Computed values

Compound & Space group & System & Functional & Remark & Result & experimental value \\
\hline
(001) Ru1 Si2 surface & Cmce & top layer 2 Si, then 2 Ru and, on the other side, top layer Ru, then 2 Si & r2SCAN meta-GGA & - & mean surface energy 2.01 J/m²; mean tensile surface stress averaged over directions 1.2 N/m & - \\
CaTe (100) on top of Ba$_{2}$ZnSb$_{2}$ (010) & - & - & r2SCAN+rVV10 & - & work of separation 0.412 J/m²; shortest distance across 3.51 Å; interface dipole 0.488 eV & - \\
CrMn6GaN2 & P4/mmm & - & r2SCAN meta-GGA & - & bulk modulus 123 GPa & - \\
TaNb2C2 & Immm & on the lattice of ZrNb2C2 & DFT (PBEsol) & - & phonon-limited resistivity at 300 K 29.8 μΩ cm & - \\
La4Os6O19 & I23 & - & r2SCAN meta-GGA & - & electrons per atom (filled shells, O 2p) 4.8; band centre from the Fermi level (filled shells, O 2p) -4.99 eV & - \\
Co1 In1 Sc2 & P4/mmm & - & r2SCAN meta-GGA & the magnetic order is undecided & magnetic moment 0.25 μB per atom & - \\
Ba2 Ir1 N2 Rh1 & Pmmm & - & r2SCAN meta-GGA & - & unscreened plasma energy of free electrons 5.01 eV; least unscreened plasma energy over polarisations 1.32 eV; lowest plasmon 11.21 eV; plasmonic quality −ε1/ε2 at 633 nm 0.07; sunlight absorbed by an opaque piece 47 % & - \\
Cu1 Te2 Y1 & Pnma & - & r2SCAN+rVV10 & - & calculated band gap 0.79 eV & Cu1 Te2 Y1 (low-temperature trigonal, P-3m1): band gap 0.6 eV (ceramic) \\